First-principles data

At the strained cells' levels (r²SCAN, without spin-orbit coupling) level, orthorhombic SnGeP4 (space group Pnma) (temperature: 300, bands: hse06, carriers: holes, doping: 19) shows a hole deformation potential Ξh of 3.2 eV. According to r2SCAN, ScAlGe (space group Cmcm) has a formation energy of -0.64 eV per atom. At the PBE level, NaCl-type CaS shows a hole eff. mass (directional harmonic avg.) of 0.502 m_e. At the r²SCANh level, Rb2NbSCl5 (space group Cm) shows a volume of 28.2 A^3/atom. At the r2SCAN level, monoclinic TlIn5S6 (space group P21/m) shows an optical permittivity ε_opt of 7.62. According to HSE06+D3, K2PbO3 (space group Cmc21) has a computed smallest direct band-gap energy Eg,dir of 2.92 eV, a calculated density of 5.22 g/cm^3 and a decomposition energy ΔEd (compound minus competing phases) of 45 meV/atom. At the r2SCAN level, Ga-I (+0.5% uniaxial strain along [100]) shows a volume of 19.2 A^3/atom. Experimentally, unstrained Ga (Cmce) has a volume of 19.47 Å³/atom (diffraction). At the r²SCAN+U level, monoclinic Mn3O5 (space group P2/c) shows a largest local moment of 3.41 μB, a magnetization of 1.58 T and an energy by which FM order is favored over the best competing order of 12.7 meV per magnetic atom. According to PBEsol, antifluorite Rb2S (space group Fm-3m) (+1.6% biaxial strain in the (001) plane) has a volume of 38.0 A^3/atom. Experiment gives unstrained Rb2S (Fm-3m) a volume of 37.31 Å³/atom (diffraction). At the r²SCAN with spin-orbit coupling level, tetragonal Cs2KAuF6 (space group I4/mmm) shows a r2SCAN spin splitting at the valence band maximum of 0.000 meV, an αR (VBM, r2SCAN) of 0.00 eV Å, a spin splitting at the bottom of the conduction band with the r2SCAN meta-GGA of 0.000 meV, a r2SCAN Rashba coefficient αR at the CBM of 0.00 eV Å and a valley splitting at the valence band maximum (r2SCAN) of 0.000 meV. According to r²SCAN+rVV10, trigonal HgReCl6 (space group P-31c) has a largest local moment of 1.75 μB, a magnetization of 0.00 T and an energy by which FM order is favored over the best competing order of -42 meV per magnetic atom. According to r2SCAN, TlPSe2S (space group Immm) has a static dielectric constant κ of 21.5.